Simulation summary

Task: estimate the r2SCAN meta-GGA result for ScTaNi₂P₂ [Pmn2₁, no. 31].
Answer: V/N 13.2 Å³/atom

As measured, BaFI (P4/nmm) has a volume of 28.74 Å³/atom (diffraction).
Q: What does DFT (PBEsol) give for matlockite-type BaFI [P4/nmm, no. 129]?
A: The V/N is 28.0 Å³/atom.

Task: estimate the DFT (PBE) result for YMgCu₄ [F4̄3m, no. 216].
Answer: V/N 15.8 Å³/atom

Q: What does r2SCAN+U give for Li₂Ni₃O₆ [C2/m, no. 12]?
A: The V/N is 9.0 Å³/atom.

Task: estimate the PET-OMAD-S (machine-learned potential) result for SrSn₂Si₂ [P3̄m1, no. 164].
Answer: V/N 25.6 Å³/atom

Task: estimate the r2SCAN meta-GGA result for K2SnF6 [P-3m1].
Answer: V/N 15.2 Å³/atom

Experimentally, MgS (Fm-3m) has a volume of 17.61 Å³/atom (diffraction).
Task: estimate the SevenNet-0 (machine-learned potential) result for rock-salt magnesium sulfide [Fm3̄m, no. 225].
Answer: V/N 17.8 Å³/atom

Measurements on unstrained ScN (Fm-3m) find a volume of 11.39 Å³/atom (diffraction).
Task: estimate the DFT (PBEsol) result for rock-salt scandium nitride [Fm3̄m, no. 225] ((001) in-plane biaxial strain of +1.5%).
Answer: V/N 11.4 Å³/atom

Q: What does r2SCAN+rVV10 give for La₇Lu [P6₃/mmc, no. 194]?
A: The V/N is 35.0 Å³/atom.

Q: What does r2SCAN meta-GGA give for Ca₂LaAlO₅ [P4mm, no. 99]?
A: The V/N is 12.7 Å³/atom.

In experiments on unstrained BaAlGeH (P3m1), the volume is 21.32 Å³/atom (300 K, diffraction).
Task: estimate the SevenNet-0 (machine-learned potential) result for BaAlGeH [P3m1, no. 156] (under uniaxial strain of -0.8% in the [0001] direction).
Answer: V/N 22.0 Å³/atom

Q: What does r2SCAN+rVV10 give for iridium trioxide [Pnma, no. 62]?
A: The V/N is 10.6 Å³/atom.